Computed values

With r²SCAN, we obtain for Li3NpTi2S6 (P-1, No. 2) a magnetisation of 0.32 T and a spin polarisation at Fermi level of 100 %.
Calculations on CaInSCl (R3m, No. 160) with r2SCAN+rVV10 yield a lowest optical phonon at the zone centre (negative if imaginary) of 61.36 cm⁻¹.
With r²SCAN, we obtain for Sc3PS2 (P-3m1) a reflectance (450 nm) of 25 %, a reflectance (550 nm) of 17 %, a reflectance (633 nm) of 14 % and a reflectance (650 nm) of 16 %.
With r2SCAN+rVV10 with HSE06 band edges, we obtain for interstitial H in PdGeS3 (C2/m, No. 12) (in the growth environment that most promotes this defect) a formation energy with Fermi level in mid gap of 1.08 eV.
Calculations on MnCo3Ga2 (P4/mmm) with PET-OMat-S (machine-learned potential) yield a volume of 11.8 Å³ per atom.
With r2SCAN+rVV10 with HSE06 band edges, we obtain for a film of R3m BaTiO3 (11-20) on I-42d AgGaS2 (101) a valence offset (film less substrate) of -1.60 eV and a conduction offset (film less substrate) of -0.20 eV.
Calculations on a (102) slab of CuHg2BS4 (I-4, No. 82) (terminated by 2 S over CuHg2BS, from the bulk band edges) with HSE06 yield a surface ionization energy of 5.99 eV.
With r²SCAN, we obtain for Li2Ag3Zn2AlF12 (I41/a, No. 88) a formation energy of -2.51 eV per atom.
Calculations on S on Cl's site in UO2Cl2 (Pnma) (in equilibrium with the phases into which the crystal would decompose) with r2SCAN with HSE06 band edges yield a formation energy with Fermi level in mid gap of 2.42 eV.
With r²SCAN, we obtain for Ti8Bi2Te (C2/m) a Curie Weiss temperature of -40 K.
With r2SCAN+SOC, we obtain for HfS3 (Cmcm) (remark: The undoped crystal's own electrons and holes change the coefficient by 10 μV/K or more up to 10¹⁸ per cm³ at 900 K, and the second set's often at heavier doping and lower temperature too. Those values hang on the gap, and on giving electrons and holes the same relaxation time. r2SCAN usually makes a gap too narrow. HSE06 gives these bands a gap of 1.79 eV) a undoped Seebeck coefficient (600 K) of -508 μV/K and a undoped Seebeck coefficient (900 K) of -386 μV/K.
With r2SCAN+rVV10, we obtain for C10H7Br5O (P-1) a hole mass (at 16° from c) of 2.5 m_e and a hole mass (at 23° from the normal to the ac plane) of 8.1 m_e.
With PBEsol, we obtain for Sc3InO6 (P-3m1, No. 164) a volume of 12.4 Å³ per atom.
With r²SCAN, we obtain for a dilute Cu solute in Zr4BN (P-4m2) a heat of solution of Cu of 1.31 eV, a heat of solution of Cu at saturation of 1.90 eV, a change of volume by one atom of Cu of 2.4 Å³ and an excess of the heat at saturation over that from the element of 0.60 eV.
Calculations on Heusler Rh2CuSn (Fm-3m, No. 225) with HSE06 (remark: without LO-TO splitting) yield a highest zone-center phonon frequency of 212 cm⁻¹.
With r²SCAN, we obtain for LaAu3Si2 (C2/m, No. 12) a shear modulus of 30 GPa and a Young's modulus of 82 GPa.
With revPBE+D3, we obtain for shandite-type Co3Sn2S2 a volume of 14.9 Å³ per atom. Measurements on Co3Sn2S2 (R-3m) find a volume of 15.54 Å³/atom (diffraction).
With r²SCAN, we obtain for CoPd6Cu3 (P21/m, No. 11) a states at the Fermi level of 0.46 per eV per atom.
Calculations on MoAl3 (C2/m, No. 12) (at a temperature of 300 K) with r²SCAN yield a frequency below which heat is carried (50%) of 99 cm-1 and a frequency below which heat is carried (90%) of 239 cm-1.
With r²SCAN, we obtain for CaPt2Al2 (I4/mmm, No. 139) an absorption of a small sphere in water (400 to 700 nm) of 31 μm²/μm³ and an absorption of a small sphere in water (700 to 1350 nm) of 3.7 μm²/μm³.
Calculations on Ra2ZnWO6 (Fm-3m) with HSE06 yield a formation energy of -2.39 eV per atom.
With r²SCAN, we obtain for Sc2Fe3Si (P63/mmc) a largest spin moment within a sphere of 2.37 μB and a best other order less best altermagnet of -315 meV per magnetic atom.
Calculations on Ir2VTe6 (C2/m, No. 12) with HSE06 yield a computed band gap of 0.13 eV.
Calculations on KNbPSe5 (C2/m, No. 12) with r2SCAN+rVV10 yield a mean electron effective mass of 1.30 electron masses.